First-principles data

Formula & Space group & Case & Functional & Result & expt. \\
\hline
ZnTi3N2 & #194 & - & r2SCAN, harmonic, at constant volume & constant-volume heat capacity at 298 K (r2SCAN, harmonic approximation) 117.6 J/(mol K) & - \\
VNi3Se4 & P-42m & +2% biaxial strain in the (001) plane & PBEsol+DMFT & Sommerfeld coefficient γ 43.912 mJ/(mol K²) & - \\
MgFeGe2O6 & #15 & - & harmonic phonons in HSE06 (with PBEsol+U's Born charges) & vibrational entropy at 298 K (HSE06) 172 J/(mol K); heat capacity at 298 K in the harmonic approximation (HSE06) 182 J/(mol K); ω_upper/ω_lower of the lowest phonon gap (HSE06, 1 if none) 1.04; highest Γ-point phonon frequency without LO-TO splitting (HSE06) 849 cm-1; HSE06 imaginary soft-mode frequency (most negative value, 0 if none) 0 cm-1; wavenumber of the lowest-lying q = 0 optical phonon at the HSE06 level (negative for an unstable mode) 111 cm-1 & - \\
CsCe2Se6 & Immm & - & r2SCAN+rVV10 & energy above the ground-state hull 0.0 meV atom⁻¹; cohesive energy 4.45 eV per atom; DOS(E_F) 0.57 per eV per atom; Sommerfeld constant without mass enhancement 12.15 mJ/(mol K²); crystal density 5.33 g/cc & - \\
Mg2Ir2Ga3 & C2/m & - & r²SCAN & cohesive energy 4.24 eV per atom; DOS(E_F) 0.34 per eV per atom; Sommerfeld constant without mass enhancement 5.67 mJ/(mol K²); crystal density 9.03 g/cc; energy of formation including the spin-orbit interaction -0.487 eV per atom & - \\
alpha-GaF3 & - & - & PET-OMAD-S (machine-learned potential) & directionally averaged linear coefficient of thermal expansion (CTE) at 300 K 22.88 ×10⁻⁶ K⁻¹; in-plane (⊥ c) coefficient of linear thermal expansion at 300 K 35.42 ×10⁻⁶ K⁻¹; linear expansion coefficient α_∥c at 300 K -2.202 ×10⁻⁶ K⁻¹; mean Gruneisen parameter ⟨γ⟩ (300 K) 0.745; isobaric heat capacity at 300 K 83.68 J/(mol K); S_298.15 88.16 J/(mol K) & heat capacity = 89.01 J/(mol K) (298 K), standard entropy = 96 J/(mol K) (298.15 K) \\
PtNi2Ag3O6 (010) surface & #12 & 4.5-Å-thick slab & PBEsol+DMFT & Sommerfeld coefficient γ 29.83 mJ/(mol K²) & - \\
PdCoO2 delafossite & - & -0.75% uniaxial deformation along [1-100] & PBEsol+DMFT & Sommerfeld coefficient γ 1.336 mJ/(mol K²) & unstrained PdCoO2 (R-3m): Sommerfeld coefficient = 1.28 mJ/(mol K²) \\
ThPaPu2As4 & #10 & - & r2SCAN+rVV10 & energy above the ground-state hull 10 meV atom⁻¹; cohesive energy 5.53 eV per atom; DOS(E_F) 1.01 per eV per atom; Sommerfeld constant without mass enhancement 19.04 mJ/(mol K²); crystal density 10.21 g/cc; energy of formation including the spin-orbit interaction -1.432 eV per atom & - \\
Ti12Ga3Sn & #47 & - & r²SCAN & energy above the ground-state hull 21 meV atom⁻¹; cohesive energy 4.57 eV per atom; DOS(E_F) 1.03 per eV per atom; Sommerfeld constant without mass enhancement 38.9 mJ/(mol K²); crystal density 5.60 g/cc; energy of formation including the spin-orbit interaction -0.325 eV per atom & - \\
L12 TaCo3 & #221 & - & PBEsol+DMFT & Sommerfeld coefficient γ 11.424 mJ/(mol K²) & - \\
ThPSe & #129 & - & r²SCAN & energy above the ground-state hull 53 meV atom⁻¹; cohesive energy 5.59 eV per atom; DOS(E_F) 0.20 per eV per atom; Sommerfeld constant without mass enhancement 1.41 mJ/(mol K²); crystal density 8.07 g/cc; energy of formation including the spin-orbit interaction -1.631 eV per atom & - \\